Calculated properties

Compound, Symmetry, Case, Functional, Result, experimental value
C8H10MnN4O6, "P2_1/c, monoclinic", -, r2SCAN+rVV10, hole mass along the a-axis 4.5 m₀, -
HfRuIn5, "P4/mmm, tetragonal", -, HSE, C33 144.1 GPa; C44 39.70 GPa; Poisson's ratio from the Hill-averaged bulk and shear moduli 0.327; longitudinal sound speed in the polycrystalline material 3.954 km/s; polycrystalline transverse sound velocity 2.007 km/s; θD^el 240.9 K, -
ZrVC, P21/m, -, r²SCAN, calculated density 5.970 g/cm^3; average nearest-neighbor distance 2.106 Å; a 5.150 Å; cell length b 3.097 Å; c-axis lattice parameter 5.419 Å; cell angle beta (conventional cell) 97.05 °, -
Ca2Ni3Ga, P63/mmc, -, r²SCAN, partial DOS of Ca 3d states at EF per eV and Ca atom 0.36; partial DOS of Ni 3d states at EF per eV and Ni atom 0.51; partial DOS of Ga 4s states at EF per eV and Ga atom 0.056; partial DOS of Ga 4p states at EF per eV and Ga atom 0.61, -
GeS2, "Fdd2, orthorhombic", uniaxial [010] strain of -1.6%, GGA-PBEsol, mean atomic volume 27 Å³ per atom, unstrained GeS2 (Fdd2): volume 24.82 Å³/atom (diffraction)
kesterite Ag2ZnSnS4, -, -, r²SCAN, second-order elastic constant C16 -0.6 GPa, -
SrNi2V2O8, "I4_1cd, tetragonal", -, "r2SCAN+U, with HSE06's ε∞", static dielectric constant ε0 12, -
"junction between Ga0.4375In0.5625As and In0.125Al0.8125Ga0.0625As0.5Sb0.5, strained to In0.125Al0.8125Ga0.0625As0.5Sb0.5 (001)", -, -, HSE06 with spin–orbit coupling, conduction band lineup (In0.125Al0.8125Ga0.0625As0.5Sb0.5 measured from Ga0.4375In0.5625As) 1.01 eV; valence band lineup (Ga0.4375In0.5625As measured from In0.125Al0.8125Ga0.0625As0.5Sb0.5) 0.0362 eV; calculated Eg(In0.5625Ga0.4375As) 0.476 eV; calculated Eg(In0.125Al0.8125Ga0.0625As0.5Sb0.5) 1.52 eV, -
Hf3PN6, "Cmc2_1, orthorhombic", -, HSE06 with spin–orbit coupling, intrinsic electrical conductivity in the a direction divided by the relaxation time at 300 K 2.6 ×10¹⁸ per Ω m s; intrinsic electrical conductivity in the a direction divided by the relaxation time at 600 K 2.7 ×10¹⁸ per Ω m s; intrinsic electrical conductivity in the a direction divided by the relaxation time at 900 K 2.8 ×10¹⁸ per Ω m s; undoped electrical conductivity over relaxation time along the b axis at 300 K 3.5 ×10¹⁸ per Ω m s; undoped electrical conductivity over relaxation time along the b axis at 600 K 3.6 ×10¹⁸ per Ω m s; undoped electrical conductivity over relaxation time along the b axis at 900 K 3.7 ×10¹⁸ per Ω m s, -
InAl2P3, Pmn21, -, r²SCAN, heat of formation -0.6 eV/atom, -
Cu2ReCl6, "P-31c, trigonal", -, r2SCAN+rVV10, calculated density 4.48 g/cm^3; energy relative to competing phases 34 meV per atom; cohesive energy per atom 3.47 eV/atom, -
ScAlN2(110) [wurtzite (10-10)] with a Sc2O3(110) overlayer, -, -, r2SCAN+rVV10, ideal work of separation 2.38 J/m^2; shortest interatomic distance across the interface 1.87 Å; interface dipole barrier -0.17 eV, -